Computed values

hcp cadmium, at 1 GPa
functional: DFT-PBEsol
lowest optical-branch frequency at the BZ center (negative for an imaginary mode): 43.28 cm^-1

rhombohedral MgZnO2 in R-3m, +0.8% uniaxial strain along [1-100]
functional: PET-OMAD-S (machine-learned potential)
lowest optical-branch frequency at the BZ center (negative for an imaginary mode): 164.4 cm^-1

B6As in R-3m
functional: DFT-PBEsol
lowest optical-branch frequency at the BZ center (negative for an imaginary mode): 222.9 cm^-1
average κL at 300 K: 132.8 W/mK
lattice contribution to the thermal conductivity normal to the c axis at 300 K: 143.2 W/mK
c-axis phonon thermal conductivity κph at T = 300 K: 112.0 W/mK
directionally averaged lattice thermal conductivity at 300 K without isotope scattering: 143.0 W/mK
experiment: thermal conductivity 1.2 W/(cm K) (rhombohedral), thermal conductivity 1.2 W/(cm K) (single crystal, 298 K)

tetragonal TaRhRu2 in P4/mmm
functional: PET-OMat-S (machine-learned potential)
lowest optical-branch frequency at the BZ center (negative for an imaginary mode): 118.0 cm^-1

AlB2-type TaB2 in P6/mmm, -3% biaxial strain in the (11-20) plane
functional: DFT-PBEsol
lowest optical-branch frequency at the BZ center (negative for an imaginary mode): 399.2 cm^-1
conduction-electron mean free path at 300 K: 7.856 nm

alpha-GeTe in R3m
functional: DFT-PBEsol
lowest optical-branch frequency at the BZ center (negative for an imaginary mode): 77.78 cm^-1

layered lithium cobalt oxide, -1% biaxial strain in the (10-10) plane
functional: DFT-PBEsol
lowest optical-branch frequency at the BZ center (negative for an imaginary mode): 247.4 cm^-1
average κL at 300 K: 30.75 W/mK
lattice contribution to the thermal conductivity normal to the c axis at 300 K: 42.19 W/mK
directionally averaged lattice thermal conductivity at 300 K without isotope scattering: 31.36 W/mK
experiment: unstrained LiCoO2 (R-3m): thermal conductivity 4 W/(m K) (polycrystal, 280 K, steady-state)

hcp Re in P63/mmc, +1.5% biaxial strain in the (10-10) plane
functional: PET-MAD-S 1.6 (machine-learned potential)
lowest optical-branch frequency at the BZ center (negative for an imaginary mode): 111.5 cm^-1